Computed values

Within r²SCAN, hexagonal cerium ruthenium silicide CeRu3Si2 in P6/mmm, #191 is found to have a ΔE_hull of 93 meV per atom, a cohesive energy (E_coh) of 6.06 eV/atom, a total DOS at the Fermi energy of 0.90 per eV per atom, a band-structure Sommerfeld coefficient γ_band of 12.72 mJ/(mol K²) and a calculated density of 8.51 g/cm³. In the lab, it shows a Sommerfeld coefficient of 39 mJ/(mol K²).